In the gas phase, hydrogen has a first electron affinity of 0.75 eV as a free atom.

Helium has no positive first electron affinity: its atomic anion is unbound.

Tables give the first electron affinity of lithium as 0.62 eV.

What is the first electron affinity of beryllium? It is zero or negative, since the atom doesn't bind an extra electron.

The first electron affinity of boron is 0.28 eV.

For carbon, the first electron affinity is 1.26 eV.

The first electron affinity of nitrogen is not positive, as its atom forms no stable anion.

In the gas phase, oxygen has a first electron affinity of 1.46 eV as a free atom.

Fluorine has a first electron affinity of 3.40 eV.

The first electron affinity of neon is not positive, as its atom forms no stable anion.